Simulation summary

PBEsol+DMFT run on hexagonal ErV2 in P6/mmm finished: γ_el = 10.383 mJ/(mol K²)
DFT (r2SCAN) run on cubic Rb2AgPbF6 in Fm-3m finished: energy above the convex hull = 31 meV/atom, cohesive energy of the solid = 3.60 eV atom⁻¹, N(E_F) = 0.15 per eV per atom, Sommerfeld parameter γ from the bare DOS at E_F = 3.5 mJ/(mol K²), mass density = 5.27 g/cm³, energy of formation including the spin-orbit interaction = -2.326 eV atom⁻¹
DFT (r2SCAN) run on Pd8Bi in I4/mmm finished: energy above the convex hull = 4 meV/atom, cohesive energy of the solid = 4.03 eV atom⁻¹, N(E_F) = 1.02 per eV per atom, Sommerfeld parameter γ from the bare DOS at E_F = 21.60 mJ/(mol K²), mass density = 12.35 g/cm³, energy of formation including the spin-orbit interaction = -0.103 eV atom⁻¹
DFT-PBEsol run on ε-ZrH2 in I4/mmm finished: isotropically averaged linear thermal expansion coefficient (TEC) at 300 K = 5.485 ppm/°C, Grüneisen parameter at 300 K = 1.246, Cp (300 K) = 29.658 J/(mol K), entropy at 298.15 K = 33.54 J/(mol K) [observed: linear thermal expansion coefficient 9.3 10⁻⁶/K (polycrystal, 297 to 573 K, X-ray diffraction), heat capacity 31 J/(mol K) (single crystal, 298 K), standard entropy 35 J/(mol K) (single crystal, 298 K)]